DFT results

r2SCAN+U run on Fr₂CoO₃ in Cmcm finished: largest local spin moment inside an integration sphere = 2.84 μB
r2SCAN with HSE06 band edges run on ordered ZnSe₀.₂₅S₀.₇₅ in R3m, S on the Se site (S_Se), in the growth regime where the defect forms most readily finished: formation energy in the +1 charge state with the Fermi level at the valence band maximum = 0.40 eV, formation energy in the 0 charge state with the Fermi level at the valence band maximum = -0.09 eV
r2SCAN meta-GGA run on Sc₂RhGa₈ in P4/mmm finished: Drude plasma frequency = 5.15 eV, Fermi velocity vF (rms) = 7.58 ×10⁵ m/s, resistivity–mean free path product (ρλ) = 15.0 ×10⁻¹⁶ Ω m², smallest intraband plasma frequency = 4.19 eV, maximum plasma energy ħω_p = 5.56 eV, figure of merit ρλ along the optimal transport axis = 13.1 ×10⁻¹⁶ Ω m²
r2SCAN meta-GGA run on ZrMn3Rh4 in Im-3m finished: formation enthalpy = -0.62 eV/atom
r2SCAN+rVV10 run on K₄Au₂BiSb in Amm2 finished: B/G ratio = 2.27, longitudinal acoustic velocity = 2.40 km/s, S-wave velocity VS = 1.27 km/s, average elastic wave velocity vm = 1.42 km/s, θ_Debye = 131 K, κph,min = 0.26 W/mK
r2SCAN+rVV10 run on C₂₆H₂₆F₂O₂Ti in C2 finished: electric field gradient (EFG) Vzz at titanium nuclei = 3.44 ×10²¹ V/m², titanium electric field gradient (EFG) asymmetry parameter = 0.16, Ti quadrupolar coupling constant CQ (absolute value) = 20.5 MHz, highest NQR transition frequency for Ti = 4.39 MHz, electric field gradient (EFG) Vzz at oxygen nuclei = 17.4 ×10²¹ V/m², oxygen electric field gradient (EFG) asymmetry parameter = 0.72
r2SCAN meta-GGA run on Ca₃Si₂P₄ in P2₁/c finished: atomic volume = 21.9 Å³ per atom
r2SCAN+rVV10 run on amorphous Sn₀.₇₅Zr₀.₁₁In₀.₀₉Zn₀.₀₅O₁.₉ (remark: a learned potential made the glass) finished: mass density = 6.39 g/cm³
r2SCAN+rVV10 run on C₇H₁₄N₂O₄ in P1̄ finished: mean Bader atomic volume of carbon = 8.9 Å3, mean Bader atomic volume of hydrogen = 4.5 Å3, mean Bader atomic volume of oxygen = 17.9 Å3, mean Bader atomic volume of nitrogen = 11.2 Å3
r2SCAN+U run on CrO(PO₄) in Cc finished: hole effective mass along a direction 12° from [101̄] = 3.2 m_e, hole effective mass along [010] = 3.8 m_e, hole effective mass along a direction 7° from [101] = 7.6 m_e
HSE06 hybrid DFT run on c-boron nitride (remark: without LO-TO splitting) finished: highest phonon wavenumber at q = 0 (without LO–TO splitting) = 1082 cm-1; vs measured: highest zone-centre phonon = 1054 cm⁻¹
r2SCAN meta-GGA run on Na2MgCl4 in Pbam (remark: without LO-TO splitting) finished: highest phonon wavenumber at q = 0 (without LO–TO splitting) = 341 cm-1
r2SCAN with HSE06 band edges run on PbAs₂O₆ in P3̄1m, Mn dopant on an As site (Mn_As), in the growth regime where the defect forms most readily (remark: further charges may be stable) finished: formation energy in the +2 charge state with the Fermi level at the valence band maximum = 1.99 eV, formation energy in the -1 charge state with the Fermi level at the valence band maximum = 1.67 eV, formation energy in the -2 charge state with the Fermi level at the valence band maximum = 4.70 eV
HSE06 hybrid DFT run on MnFeB2 in Imm2 (remark: doubtful: a missing or small moment may come from starting with too little spin, or none) finished: minimum optical phonon frequency ω_min at the Γ point (imaginary modes negative) = 275.7 cm-1
r2SCAN+rVV10 run on Ti-terminated PbTiO₃(100) with a Pt(111) overlayer (remark: this method failed a lab check: a work of adhesion's change between two substrates) finished: ideal work of separation = 1.26 J m⁻², W_adh (upper limit 2 × metal surface energy) = 1.26 J m⁻², equilibrium contact angle = 114 deg
r2SCAN with HSE06 band edges run on Ruddlesden-Popper strontium orthostannate in I4/mmm, vacant O site (Va_O), crystallographic site 4e at (0, 0, 0.16), synthesis conditions most favoring the defect (remark: further charges may be stable) finished: defect formation energy with EF halfway between the VBM and CBM = 0.40 eV
r2SCAN meta-GGA run on K2GeF6 in P63mc finished: powder d_eff = 0.07 pm/V, maximum SHG coefficient d for parallel pump and harmonic polarizations = 0.08 pm/V, Miller coefficient = 0.072 pm/V
r2SCAN meta-GGA run on hexagonal lithium phosphide, (101̄0) surface, terminated by half a plane of Li, with Li₂P beneath finished: shift of the outer Li atoms toward the vacuum, relative to the slab midplane = -0.07 Å
r2SCAN+U run on ScCr₂VO₆ in R3 finished: mn* parallel to the (001) plane = 6.8 m_e, electron effective mass along the c axis = 27 m_e
r2SCAN meta-GGA run on HfTeO₅ in P2₁/c finished: stabilisation energy of the self-trapped hole relative to the delocalised hole = 0.76 eV, hole polaron level above the VBM = 2.14 eV
r2SCAN meta-GGA run on CuMn2Se2S2 in F-43m finished: highest NQR transition frequency for S = 1.62 MHz
r2SCAN+SOC run on Cs₂Rb₂BeSb₂ in R3̄m finished: hole-band spin splitting = 0.00 meV, valence-band spin-splitting constant = 0.00 eV Å, magnitude of the conduction-band spin splitting = 0.00 meV, CB spin-splitting coefficient α = 0.00 eV Å
r2SCAN meta-GGA run on Ga₄Al₃P₇ in I4̄m2, O dopant on a P site (O_P) (site 3 of 4), x_O = 7.14% (remark: doubtful: the cells may differ in a second way, such as a distortion that only some of them made, so their differences needn't come from the stated change) finished: doped-site bond distance d_avg, averaged over the 4 nearest neighbours = 2.208 Å, relative change in volume per atom = -2.450 %
revTPSS run on YNiAl in P6̄2m finished: formation enthalpy = -0.56 eV/atom
r2SCAN+rVV10 shifted to the HSE06 gap run on KBrCl₃ in P1 finished: 589 nm refractive index for polarization 37° off the c-axis = 1.60, RI at 589 nm (vibration direction 47° from b) = 2.06, RI at 589 nm (vibration direction 50° from b) = 2.42
r2SCAN+rVV10 with HSE06 band edges run on K₄BeP₂ in R3̄m, C dopant on a P site (C_P), in the growth regime where the defect forms most readily finished: formation energy in the +1 charge state with the Fermi level at the valence band maximum = 2.73 eV, formation energy in the 0 charge state with the Fermi level at the valence band maximum = 3.15 eV, formation energy in the -1 charge state with the Fermi level at the valence band maximum = 4.97 eV
r2SCAN+U run on Tutton salt Cs₂Ni(SO₄)₂·6H₂O finished: Ni magnetic moment = 1.74 μB
r2SCAN meta-GGA run on ZrCoRhIn in F4̄3m finished: abs. cross section per particle volume (small sphere in water, 400–700 nm) = 10 μm²/μm³, abs. cross section per particle volume (small sphere in water, 700–1350 nm) = 5.3 μm²/μm³
r2SCAN+U run on Zn2MnTa2O8 in C2/c finished: modulus of elasticity in shear = 52.2 GPa, modulus of elasticity = 140 GPa, Poisson coefficient = 0.34, ρ = 7.48 g/cm³, hydrostatic bulk modulus = 143 GPa, AU = 0.63
r2SCAN meta-GGA run on MgPd2Ga5 in Immm finished: mean Bader atomic volume of magnesium = 7.3 Å3, mean Bader atomic volume of palladium = 22.7 Å3, mean Bader atomic volume of gallium = 16.5 Å3
DFT-LDA run on Sr₂CdH₆ in Fm3̄m finished: calculated minimum direct energy gap = 0.758 eV
r2SCAN+rVV10 run on amorphous Si₀.₁₁C₀.₅₉O₀.₁H₀.₂ (2.711 g/cm3) (remark: a learned potential made the glass; the glass is under strong stress; this method failed its lab check; its conductivities tend to be low) finished: vibrational thermal conductivity at 100 K in the Allen–Feldman model = 0.401 W/mK, vibrational thermal conductivity at 150 K in the Allen–Feldman model = 0.679 W/mK, vibrational thermal conductivity at 200 K in the Allen–Feldman model = 0.926 W/mK, vibrational thermal conductivity at 250 K in the Allen–Feldman model = 1.13 W/mK, vibrational thermal conductivity at 400 K in the Allen–Feldman model = 1.56 W/mK, vibrational thermal conductivity at 500 K in the Allen–Feldman model = 1.72 W/mK